Experiment gives AlTi3 (P63/mmc) a volume of 16.72 Å³/atom (300 K, diffraction). Calculations on AlTi3 (P6_3/mmc, no. 194) with LDA yield a V/N of 15.6 Å³/atom.
With r2SCAN, we obtain for CaTa2N4 (Cmcm) a calculated direct band gap of 1.10 eV.
Measurements on Sc2Se3 (Fddd) find a cohesive energy of 4.91 eV per atom (heats of formation). Measurements on Sc2Se3 (Sc2S3 type, orthorhombic, Fddd) find a density of 4.55 g/cm³ (298 K). Calculations on Sc2Se3 (P-31c, no. 163) with r2SCAN yield an energy above the ground-state hull of 19 meV/atom, a crystal binding energy relative to isolated atoms of 5.08 eV per atom and a mass density of 4.40 g/cm3.
With r2SCAN+U, we obtain for Y2BiPuO8 (Cmmm) a mean Bader basin volume V_Bader of Y of 12.5 Å3, a mean Bader basin volume V_Bader of Bi of 13.0 Å3, a mean Bader basin volume V_Bader of Pu of 15.4 Å3 and a mean Bader basin volume V_Bader of O of 15.1 Å3.
Calculations on VBiO4 (I-42m, no. 121) with r2SCAN yield a calculated direct band gap of 3.10 eV.
Calculations on TaGaO4 (Cmmm, no. 65) with LDA yield a lowest q = 0 optical phonon frequency ν_opt (minus sign if imaginary) of 103.1 cm-1.
With r2SCAN, we obtain for AgAlS2 (P3m1) an electron band mass of 0.27 m_0.
Calculations on Ag3Ni5 (Cmmm, no. 65) with r2SCAN yield an electronic DOS at the Fermi energy of 0.82 per eV per atom.
Calculations on a substitutional nitrogen impurity at the oxygen site in C10H8Cl4O6Pb (C2/c, no. 15) (on the 8f position with (x, y, z) = (0.12, 0.09, 0.71)) with DD-RSH-CAM yield a (0/+) charge transition level above the VBM of 1.46 eV, a (0/+) charge transition level below the CBM of 5.17 eV, a (-/0) charge transition level above the VBM of 3.22 eV and a (-/0) charge transition level below the CBM of 3.41 eV.
Calculations on Ga9Pt4La11 (Cmmm, no. 65) with r2SCAN yield a mean Bader basin volume V_Bader of La of 23.4 Å3, a mean Bader basin volume V_Bader of Pt of 26.4 Å3 and a mean Bader basin volume V_Bader of Ga of 27.2 Å3.
Calculations on CoNaAsCl6 (P312, no. 149) with r2SCAN+U yield an energy above the ground-state hull of 59 meV/atom and a mass density of 2.84 g/cm3.
Calculations on MoLaN3 (R3c, no. 161) (T = 300 K) with r2SCAN yield a lattice contribution to the thermal conductivity of 5.2 W m⁻¹ K⁻¹, an isotope-pure lattice thermal conductivity (LTC) of 5.3 W m⁻¹ K⁻¹, a phonon thermal conductivity κ_ph in grains of size 100 nm of 4.0 W m⁻¹ K⁻¹, a thermal diffusivity of the lattice of 2.2 mm²/s, a volumetric heat capacity at constant volume of 2.42 MJ/(m³ K) and a heat-capacity-weighted relative anharmonic linewidth (% of phonon frequency) of 2.5.
Calculations on SbGaS3 (R3c, no. 161) with PBEsol (remark: doubtful: the cell is unstable against strain in DFT) yield an elastic constant C11 of 84.93 GPa, an elastic constant C12 of 72.66 GPa, an elastic constant C13 of 26.51 GPa, an elastic constant C33 of 62.73 GPa and an elastic constant C44 of 0.63 GPa.
Calculations on HgIn4I2Br2 (C2/m) with r2SCAN+rVV10 yield a N(E_F) including spin-orbit coupling of 0.017 per eV per atom.
With r2SCAN, we obtain for GaZnNi4 (C2/m, no. 12) an interband contribution to ε_2 at 0.5 eV of 55, an interband contribution to ε_2 at 0.75 eV of 40, an interband contribution to ε_2 at 1 eV of 34, an interband contribution to ε_2 at 1.25 eV of 26, an interband contribution to ε_2 at 1.5 eV of 20 and an interband contribution to ε_2 at 2 eV of 13.
With r2SCAN+rVV10, we obtain for the (110) surface of CoPd3Bi8 (P2/m) (no spin) an electron work function of 4.39 eV.
With PET-OMat-S (machine-learned potential), we obtain for InFe5 (P-3m1, no. 164) a bulk modulus B of 125 GPa.
Calculations on Li on Zn's site in HgZn2Te3 (Cc) (site 4a at 0.0 0.25 0.5) with HSE06 yield a (-/0) charge transition level above the VBM of 0.03 eV and a (-/0) charge transition level below the CBM of 1.41 eV.
Calculations on Pd2BaAs2 (P4/mmm, no. 123) with r2SCAN (remark: without LO-TO splitting) yield a highest-frequency Γ mode without LO–TO splitting of 216 cm-1.
With r2SCAN, we obtain for B3AlP3Sb (Cm, no. 8) a hole effective mass (harmonic mean over directions) of 0.268 m_0.
With r2SCAN+rVV10, we obtain for NiSe4S2Br2 (P-1, no. 2) a closest Se–S contact distance of 2.19 angstrom, a closest Ni–Se contact distance of 2.29 angstrom and a closest Ni–Br contact distance of 2.31 angstrom.
With r2SCAN+rVV10 with HSE06 band edges, we obtain for interstitial cadmium in ZnCd3Te4 (I-42m, no. 121) (remark: further charges may be stable) a ZPL energy for hole capture by the +1 charge state of 1.19 eV, a Franck–Condon relaxation energy on hole trapping by the +1 charge state of 0.33 eV, an average phonon energy ⟨ħω⟩ for hole trapping at a defect of charge +1 of 16 meV, a Huang–Rhys factor (lower bound) for hole capture in the +1 charge state of 21.4, a classical hole capture barrier from the configuration coordinate diagram (initial charge +1) of 0.55 eV and a PL band maximum ħω_max for radiative capture of a VBM hole in charge state +1 of 0.86 eV.
With r2SCAN, we obtain for the Sc2Te3(100) surface (Fddd, no. 70) (8.1 Å thick film) a calculated VBM–CBM gap of 0.80 eV.
Calculations on the Mössbauer hyperfine parameters of 151Eu in Ag2EuTe2 (P-3m1, no. 164) with r2SCAN+rVV10 yield an isomer shift (IS) at the Eu site relative to EuF3 of -12.5 mm/s, an eQV_zz(Eu) of 1.29 mm/s, a principal component of the electric field gradient at the europium site of 1.03 ×10²¹ V/m² and an electric field gradient asymmetry η at the europium nucleus of 0.00.